Computed values

- Sc2NiGa8 [P4/mmm, no. 123]: first-order quasi-harmonic phonons in HSE06 (with r2SCAN's k-mesh correction) HSE06 direction-averaged linear CTE at 300 K 16.9 ppm/°C, mean αL (HSE06, 300–1000 K) 17.7 ppm/°C, average Grüneisen parameter at 300 K (HSE06) 1.84, (∂P/∂T)_V at 300 K (HSE06) 4.40 MPa/K, HSE06 bulk modulus (Reuss average) at 300 K 82.9 GPa, constant-pressure heat capacity Cp at 300 K (HSE06) 270 J/(mol K)
- Zr4GeSi3 [P21/m]: first-order quasi-harmonic phonons in HSE06 (with r2SCAN's k-mesh correction) HSE06 direction-averaged linear CTE at 300 K 7.4 ppm/°C, mean αL (HSE06, 300–1000 K) 8.1 ppm/°C, average Grüneisen parameter at 300 K (HSE06) 1.57, (∂P/∂T)_V at 300 K (HSE06) 3.27 MPa/K, HSE06 bulk modulus (Reuss average) at 300 K 144.4 GPa, constant-pressure heat capacity Cp at 300 K (HSE06) 180.0 J/(mol K)
- zinc-blende AlSb: first-order quasi-harmonic phonons in HSE06 (with r2SCAN's k-mesh correction) HSE06 direction-averaged linear CTE at 300 K 4.2 ppm/°C, mean αL (HSE06, 300–1000 K) 4.9 ppm/°C, average Grüneisen parameter at 300 K (HSE06) 0.55, (∂P/∂T)_V at 300 K (HSE06) 0.71 MPa/K, HSE06 bulk modulus (Reuss average) at 300 K 55.2 GPa, constant-pressure heat capacity Cp at 300 K (HSE06) 45.4 J/(mol K) [experiment: linear thermal expansion coefficient = 3.7 10⁻⁶/K (zincblende, 300 K), Grüneisen parameter = 0.6 (high-temperature value, thermal expansion), bulk modulus = 59.3 GPa (single crystal, 300 K), heat capacity = 10.92 cal/(mol K) (273.15 K)]
- β-Y2Si2O7 [C2/m, no. 12]: first-order quasi-harmonic phonons in HSE06 (with r2SCAN's k-mesh correction) HSE06 direction-averaged linear CTE at 300 K 2.1 ppm/°C, mean αL (HSE06, 300–1000 K) 3.3 ppm/°C, average Grüneisen parameter at 300 K (HSE06) 0.42, (∂P/∂T)_V at 300 K (HSE06) 0.91 MPa/K, HSE06 bulk modulus (Reuss average) at 300 K 144.7 GPa, constant-pressure heat capacity Cp at 300 K (HSE06) 188 J/(mol K) [experiment: linear thermal expansion coefficient = 4 10⁻⁶/K (powder, 293.15 to 1473.15 K, high-temperature X-ray diffraction); Y2Si2O7 (γ, P21/c): bulk modulus = 112 GPa (ceramic)]
- CaTi2O5 [Pmmn, no. 59]: first-order quasi-harmonic phonons in HSE06 (with r2SCAN's k-mesh correction) HSE06 direction-averaged linear CTE at 300 K 10.5 ppm/°C, mean αL (HSE06, 300–1000 K) 11.9 ppm/°C, average Grüneisen parameter at 300 K (HSE06) 0.84, (∂P/∂T)_V at 300 K (HSE06) 1.96 MPa/K, HSE06 bulk modulus (Reuss average) at 300 K 62.3 GPa, constant-pressure heat capacity Cp at 300 K (HSE06) 148.8 J/(mol K)
- cubic Laves phase SrPd2: first-order quasi-harmonic phonons in HSE06 (with r2SCAN's k-mesh correction) HSE06 direction-averaged linear CTE at 300 K 15.28 ppm/°C, mean αL (HSE06, 300–1000 K) 15.7 ppm/°C, average Grüneisen parameter at 300 K (HSE06) 1.88, (∂P/∂T)_V at 300 K (HSE06) 3.72 MPa/K, HSE06 bulk modulus (Reuss average) at 300 K 77.4 GPa, constant-pressure heat capacity Cp at 300 K (HSE06) 75.3 J/(mol K)
- 2H-SiC [P63mc, no. 186]: first-order quasi-harmonic phonons in HSE06 (with r2SCAN's k-mesh correction) HSE06 direction-averaged linear CTE at 300 K 2.1 ppm/°C, mean αL (HSE06, 300–1000 K) 3.9 ppm/°C, average Grüneisen parameter at 300 K (HSE06) 0.69, (∂P/∂T)_V at 300 K (HSE06) 1.47 MPa/K, HSE06 bulk modulus (Reuss average) at 300 K 227.5 GPa, constant-pressure heat capacity Cp at 300 K (HSE06) 26.6 J/(mol K) [experiment: SiC (phase not stated): Grüneisen parameter = 0.76 (high-temperature value, thermal expansion), bulk modulus = 224 GPa; SiC (α, P63mc): linear thermal expansion coefficient = 4.8 10⁻⁶/K (ceramic, 298 to 1273 K), heat capacity = 27 J/(mol K) (pressureless-sintered dense commercial ceramic)]
- Mg2Si [Fm-3m, no. 225]: first-order quasi-harmonic phonons in HSE06 (with r2SCAN's k-mesh correction) HSE06 direction-averaged linear CTE at 300 K 13.82 ppm/°C, mean αL (HSE06, 300–1000 K) 14.9 ppm/°C, average Grüneisen parameter at 300 K (HSE06) 1.34, (∂P/∂T)_V at 300 K (HSE06) 2.34 MPa/K, HSE06 bulk modulus (Reuss average) at 300 K 55.2 GPa, constant-pressure heat capacity Cp at 300 K (HSE06) 68.4 J/(mol K) [experiment: linear thermal expansion coefficient = 14.8 10⁻⁶/K (CaF2 type), Grüneisen parameter = 1.32 (high-temperature value, thermal expansion), bulk modulus = 55 GPa, heat capacity = 68.43 J/(mol K) (298.15 K, calorimetry)]
- MgSiF6 [R-3, no. 148]: first-order quasi-harmonic phonons in HSE06 (with r2SCAN's k-mesh correction) HSE06 direction-averaged linear CTE at 300 K 20.8 ppm/°C, average Grüneisen parameter at 300 K (HSE06) 0.73, (∂P/∂T)_V at 300 K (HSE06) 1.86 MPa/K, constant-pressure heat capacity Cp at 300 K (HSE06) 150.4 J/(mol K), HSE06 volume at 300 K including vibrational effects 12.19 Å³ per atom, proportion of the positive thermal expansion contribution cancelled by negative-Grüneisen phonons at 300 K in HSE06 0.00 %
- Sr6Mg23Cd [Fm-3m, no. 225]: first-order quasi-harmonic phonons in HSE06 (with r2SCAN's k-mesh correction) HSE06 direction-averaged linear CTE at 300 K 20.7 ppm/°C, average Grüneisen parameter at 300 K (HSE06) 1.25, (∂P/∂T)_V at 300 K (HSE06) 1.75 MPa/K, HSE06 bulk modulus (Reuss average) at 300 K 26.9 GPa, constant-pressure heat capacity Cp at 300 K (HSE06) 744 J/(mol K), HSE06 volume at 300 K including vibrational effects 28.83 Å³ per atom
- monoclinic ZrO2 [P21/c]: first-order quasi-harmonic phonons in HSE06 (with r2SCAN's k-mesh correction) HSE06 direction-averaged linear CTE at 300 K 6.0 ppm/°C, mean αL (HSE06, 300–1000 K) 7.3 ppm/°C, average Grüneisen parameter at 300 K (HSE06) 1.39, (∂P/∂T)_V at 300 K (HSE06) 3.69 MPa/K, HSE06 bulk modulus (Reuss average) at 300 K 203.9 GPa, constant-pressure heat capacity Cp at 300 K (HSE06) 56.7 J/(mol K) [experiment: linear thermal expansion coefficient = 8 10⁻⁶/K (monoclinic (baddeleyite), 293 to 1353 K), bulk modulus = 159 GPa (powder, 298 K, synchrotron X-ray diffraction under hydrostatic pressure), heat capacity = 56.1 J/(mol K) (baddeleyite, 298 K)]